Simulation summary

formula, space group, system, functional, remark, result, observed
Nb2F13, P-1, -, r2SCAN+rVV10 shifted to the HSE06 gap, -, "real part of the refractive index at 589 nm with the electric field 31° off the a axis 1.56; real part of the refractive index at 589 nm with the electric field 50° off the b axis 1.63; refractive index (589 nm, 31° from c) 1.92", -
SiC, P3m1, +2.25% shear strain between [11-20] and [0001], PBEsol, -, electron band mass 0.35 m_e, "unstrained SiC (α, P63mc): electron mass = 0.6 m_e (averaged effective mass)"
Al3MnSi2As3Se, R3m, -, HSE06, -, calculated band-gap energy 1.56 eV, -
In2Ba3Ge3, Cmcm, -, r²SCAN, -, density of states at the Fermi level 0.18 per eV per atom, -
Al4Pd3MgSr2, P-4m2, -, r²SCAN, -, incompressibility 72 GPa, -
Rh7Lu4Ge6, Im-3m, -, r²SCAN, -, absorption cross section per unit volume of a small sphere in water from 400 to 700 nm 13 μm²/μm³; absorption cross section per unit volume of a small sphere in water from 700 to 1350 nm 4.1 μm²/μm³, -
TiIn2LiCl6, P-1, -, r2SCAN+U, -, magnitude of the In quadrupole coupling constant 24.7 MHz; max. NQR freq. (In) 3.96 MHz; titanium electric field gradient (Vzz) 7.51 ×10²¹ V/m²; EFG asymmetry (Ti) 0.06; magnitude of the Ti quadrupole coupling constant 44.8 MHz; max. NQR freq. (Ti) 9.61 MHz, -
(110)-oriented double perovskite NbInBa2O6 surface, -, "terminated by 2 O, with Ba2InNbO2 beneath", r²SCAN, -, filled surface-state position with respect to the VB maximum 0.44 eV; unoccupied surface-state position below the conduction band edge 1.53 eV; mean tensile surface stress (τ11 + τ22)/2 -0.1 N/m, -
C18H15F4IrNO, P-1, -, r2SCAN+rVV10, -, C 2p electron count per atom (filled states) 2.6; occupied C 2p band centre relative to the VBM -5.91 eV; O 2p electron count per atom (filled states) 4.4; occupied O 2p band centre relative to the VBM -6.51 eV; F 2p electron count per atom (filled states) 5.0; occupied F 2p band centre relative to the VBM -7.12 eV, -
Sc2Ba2O5, C2/m, -, HSE06+BSE, -, lowest direct exciton binding energy 0.809 eV; lowest bright exciton energy 4.799 eV; strong-absorption edge at α = 10 × 10⁴ cm⁻¹ 4.710 eV; reflectance at 589 nm 11.45 %; real part of the complex refractive index at 589 nm 2.022, -
Sn2Ag7Mg2, C2/m, 119Sn Mössbauer spectrum, r²SCAN, -, "δIS (Sn, rel. to CaSnO3 or SnO2) 1.96 mm/s; Sn Mössbauer ΔEQ -0.59 mm/s; tin electric field gradient (Vzz) 7.08 ×10²¹ V/m²; EFG asymmetry (Sn) 0.23", -
AuHgO2, P-1, -, r2SCAN shifted to the HSE06 gap, -, calculated optical absorption onset relative to Eg 0.65 eV; direct optical absorption onset E_onset at 10 μm⁻¹ 2.54 eV; optical absorption coefficient for vertical transitions at a wavelength of 589 nm 4.1 per μm; limiting efficiency of a 0.5-micrometre-thick solar cell based on the direct absorption spectrum 14.2 %, -
Ni7Ge4, P-6m2, -, r²SCAN, -, spectral width of the indefinite-permittivity range 0.12 eV; interband ε2 averaged over 800–2500 nm 27, -
EuHfB2O6, R-3, -, r2SCAN shifted to the HSE06 gap, -, refractive index extrapolated to infinite wavelength 1.79; electronic contribution to the dielectric constant 3.21; real part of the complex refractive index at 589 nm 1.83; Δn (long-wavelength limit) 0.045; birefringence at a wavelength of 589 nm 0.039; Abbe coefficient 25, -
Au3AsS3, R3c, electrons in the conduction band, HSE06 + spin-orbit coupling, -, thermoelectric power at 600 K and a carrier density of 1e+18 cm⁻³ -598 uV/K; thermoelectric power at 600 K and a carrier density of 1e+19 cm⁻³ -402 uV/K; thermoelectric power at 600 K and a carrier density of 1e+20 cm⁻³ -224 uV/K; thermoelectric power at 600 K and a carrier density of 1e+21 cm⁻³ -70 uV/K, -
Rh9RuV2, P4/mmm, -, r²SCAN, -, vanadium electric field gradient (Vzz) -0.46 ×10²¹ V/m²; EFG asymmetry (V) 0.00; magnitude of the V quadrupole coupling constant 0.574 MHz; max. NQR freq. (V) 0.123 MHz; ruthenium electric field gradient (Vzz) -0.98 ×10²¹ V/m²; EFG asymmetry (Ru) 0.00, -
B2NP, P-4m2, "biaxial ε∥ = -1%, (001) plane", r²SCAN, -, out-of-plane strain ε⊥ for the (001) orientation 0.426 %, -
WTa2Ti2N6, C2/m, -, PBEsol, -, formation energy -1.34 eV atom⁻¹, -
B2O3-II, -, "Li_{i} defect, at the defect's most favorable μ limit", r2SCAN with HSE06 band edges, further charges may be stable, defect formation energy with EF halfway between the VBM and CBM 2.06 eV, -
wurtzite AlN, -, -, LDA, -, mean atomic volume 10.3 Å³/atom, volume = 10.43 Å³/atom (diffraction)
Sn6Ca10F, I-42m, -, r²SCAN, -, mean atomic volume 29.6 Å³/atom, -
Pt4CuAl3, I4/mmm, -, r²SCAN, -, mean atomic volume 14.0 Å³/atom, -
film of Sc3Zn on amorphous HfO2, -, -, r²SCAN, a learned potential made the glass, Φm of the separated electrode 3.10 eV; unrelaxed work of separation 4.05 J/m², -
AgF, Pmmn, -, r²SCAN, -, Drude plasma frequency 0.76 eV; √⟨v_F²⟩ 2.03 ×10⁵ m/s; ρ·λ 221 ×10⁻¹⁶ Ω m²; lowest plasma frequency ωp 0.61 eV; largest intraband plasma frequency 0.87 eV; ρλ product along the best axis 151 ×10⁻¹⁶ Ω m², -
(110)-oriented Ga2Ca5Sb6 surface, Pbam, -, r²SCAN, -, workfunction 4.72 eV, -
IrGe4, P3121, -1% [11-20] uniaxial strain, r²SCAN, -, "N(E) within ~0.4 eV of EF 0.209 states/eV per atom; E_strained − E_unstrained 0.785 meV per atom; uniaxial stress (+ tensile, − compressive) -1.522 GPa", -
RhYGe, Cmcm, -, r²SCAN, -, yttrium electric field gradient (Vzz) -1.05 ×10²¹ V/m²; EFG asymmetry (Y) 0.20; rhodium electric field gradient (Vzz) -4.71 ×10²¹ V/m²; EFG asymmetry (Rh) 0.18; germanium electric field gradient (Vzz) 4.44 ×10²¹ V/m²; EFG asymmetry (Ge) 0.67, -
Au2AgSr5, I4/mcm, -, r²SCAN, -, "real part of the dielectric constant at a wavelength of 633 nm -10; optical dielectric constant (imaginary part, 633 nm) 8.9", -
Sc5HfC4, C2/m, -, r²SCAN, -, Fermi-level density of states g(EF) in the presence of SOC 0.19 per eV per atom; cohesive energy with SOC 6.33 eV atom⁻¹, -
C10H12Br10S8, P-1, -, r2SCAN+rVV10, -, incompressibility 12 GPa, -
(101)-oriented WCs2O4 surface, Pnma, -, r2SCAN+rVV10, -, surface energy γ 0.31 J/m², -
CoNi2Ge, I4/mmm, -, r²SCAN, -, magnetization M 0.51 μB per atom, -